Computed values

Ca2Cu2In (Cmmm)
functional: r2SCAN meta-GGA
mean Bader basin volume (Ca): 14.6 Å³
mean Bader basin volume (Cu): 22.8 Å³
mean Bader basin volume (In): 37.8 Å³

CaZr4(PO4)6 (R-3), neutral O vacancy, site 18f at 0.04 0.21 0.69, O-rich
functional: r2SCAN meta-GGA
unrelaxed formation energy: 5.54 eV
change of net moment: 0.0 μB

Zr2IrPd (Amm2)
functional: r2SCAN meta-GGA
interband ε2 (3 eV): 16
interband ε2 (5 eV): 12

La2MnTaO6 (P21/c)
functional: r2SCAN meta-GGA
volume: 13.3 Å³ per atom

LaInSi2 (lanthanum indium silicide) (#164), -1.5% (11-20) biaxial strain
functional: r2SCAN+SOC
density of states within about 0.2 eV of the Fermi level: 0.276 states/eV per atom
energy relative to the unstrained cell: 4.128 meV/atom
mean in-plane stress, positive in tension: -1.872 GPa

LaYPd2As2 (P-3m1)
functional: r2SCAN meta-GGA
mean interband ε2 from 800 to 2500 nm: 7.8

NiHfSi2O7 (C2), temperature: 300
functional: r2SCAN+U
share of the heat-carrying phonons' scattering that is by four-phonon collisions at 300 K by the Boltzmann equation in r2SCAN+U: 20.0 %
free path beyond which half of the heat is carried at 300 K by the Boltzmann equation in r2SCAN+U: 22.4 nm

Pt2SnSe3 (platinum tin selenide) (#164), recoil-free γ-ray resonance absorption by tin-119
functional: r2SCAN meta-GGA
isomer shift against CaSnO3 or SnO2 (Sn): 2.90 mm/s
quadrupole splitting (Sn): 0.50 mm/s
field gradient Vzz (Sn): -6.02 ×10²¹ V/m²
field gradient's asymmetry (Sn): 0.00

CaIn2Bi5 (I4/mmm)
functional: r2SCAN+rVV10
colour CIELAB (L*): 90
colour CIELAB (a*): 1
colour CIELAB (b*): 0.00
colour CIELAB (C*): 1

pyrite-type MgTe2 (#205), point defect Va_Mg
functional: r2SCAN+rVV10 with HSE06 band edges
remark: further charges may be stable
transition level above valence band (0/-1): 0.25 eV
transition level below conduction band (0/-1): 1.57 eV
transition level above valence band (-1/-2): 0.48 eV
transition level below conduction band (-1/-2): 1.34 eV

wolframite-type WMgO4 (#13), +0.8% (001) biaxial strain
functional: GGA-PBEsol
calculated band gap: 3.36 eV
observed: unstrained WMgO4 (P2/c): band gap 4.95 eV (77 K, excitation threshold of thermally stimulated luminescence)

Y3PtIn5 (P-62m)
functional: r2SCAN meta-GGA
bulk modulus: 78 GPa

Ba6IrO2 (barium iridium oxide) (#12), (0 1 0) slab, 6.5-Å-thick slab
functional: HSE06 hybrid DFT
remark: doubtful: it includes the strain energy of another functional's geometry
surface energy: 0.35 J/m²

MoTe2 (molybdenum telluride) (#155)
functional: r2SCAN+D4
barrier to sliding: 0.14 meV/Å²
barrier to sliding, at the harder gap if there are two: 0.14 meV/Å²

MgAl2O4(100)/Cu(100) junction
functional: r2SCAN+rVV10
remark: this method missed its lab check
static permittivity of the film along the normal: 7.97

GaAlS2Te (#78)
functional: HSE06 hybrid DFT
energy of formation: -0.84 eV per atom

CrTh2N3 (chromium thorium nitride) (#71)
functional: r2SCAN meta-GGA
field gradient Vzz (Cr): -8.94 ×10²¹ V/m²
field gradient's asymmetry (Cr): 0.43
quadrupole coupling size (Cr): 32.4 MHz
highest NQR line (Cr): 16.7 MHz
field gradient Vzz (Th): -15.8 ×10²¹ V/m²
field gradient's asymmetry (Th): 0.07

NiGa2MoO6 (nickel gallium molybdenum oxide) (#15)
functional: r2SCAN+U
mean spins with what they induce (Ni): 2 μB
mean spins with what they induce (Mo): 2 μB

LaAu4Sb (lanthanum gold antimonide) (#216)
functional: PET-OMat-S (machine-learned potential)
energy of formation: -0.48 eV per atom

CoC2N2S2 (#12), under 1 GPa pressure
functional: rVV10
remark: doubtful
lowest optical phonon at the zone centre (negative if imaginary): 70.90 cm⁻¹

rock salt CsF (#225)
functional: HSE06+D3
isotropic shear modulus: 11.1 GPa
isotropic Young's modulus: 29.2 GPa
isotropic Poisson's ratio: 0.320
elastic constant C11: 54.2 GPa
elastic constant C12: 13.4 GPa
elastic constant C13: 13.4 GPa
observed: shear modulus 9.61 GPa (NaCl structure, polycrystal, 298 K, Voigt-Reuss-Hill average of single-crystal constants, from single-crystal elastic constants), Young's modulus 25.41 GPa (NaCl structure, polycrystal, 298 K, Voigt-Reuss-Hill average of single-crystal constants, from single-crystal elastic constants), Poisson's ratio 0.323 (NaCl structure, polycrystal, 298 K, Voigt-Reuss-Hill average of single-crystal constants, from single-crystal elastic constants), C11 44.06 GPa (NaCl structure, single crystal, 298 K, adiabatic, ultrasonic), C12 12.45 GPa (300 K)

SrHfN2 (P4/nmm)
functional: HSE06 hybrid DFT
calculated band gap: 2.65 eV

In3Sn2 (R-3m), 119Sn Mössbauer spectrum
functional: r2SCAN meta-GGA
isomer shift against CaSnO3 or SnO2 (Sn): 2.93 mm/s
quadrupole splitting (Sn): 0.06 mm/s
field gradient Vzz (Sn): -0.70 ×10²¹ V/m²
field gradient's asymmetry (Sn): 0.00

Al3NPAs (#44), under 2.5 GPa pressure
functional: DFT-LDA
volume: 16.3 Å³ per atom

Sc5SiTe5 (#12)
functional: r2SCAN+rVV10
shear modulus: 40 GPa
Young's modulus: 99 GPa

Sr3Ga4O9 (strontium gallium oxide) (#2), O 1s core level
functional: HSE06 hybrid DFT
binding energy from the valence band top: 526.70 eV

amorphous Hf16.5Zr12.9Al6.4O55.9N8.3
functional: r2SCAN meta-GGA
remark: a learned potential made the glass
static dielectric constant: 20.673

VN (vanadium nitride) (#189)
functional: r2SCAN meta-GGA
net moment: 0.00 μB per atom

Sr6ScCrB6O18 (#148)
functional: r2SCAN+U
bulk modulus: 97 GPa

Cu2O (copper oxide) (#224)
functional: r2SCAN meta-GGA
energy of formation: -0.49 eV per atom
observed: formation enthalpy -168.6 kJ/mol (cuprite, 298 K)

Pt2LaB2C (#139), (1 0 1) slab, top layer a half layer of La, then Pt
functional: r2SCAN meta-GGA
work function: 2.50 eV

Cr2N (chromium nitride) (#14)
functional: r2SCAN meta-GGA
plasma frequency: 0.91 eV
rms Fermi velocity: 1.63 ×10⁵ m/s
resistivity times mean free path: 108 ×10⁻¹⁶ Ω m²
lowest plasma frequency: 0.69 eV
highest plasma frequency: 1.14 eV
resistivity times mean free path along best axis: 71.4 ×10⁻¹⁶ Ω m²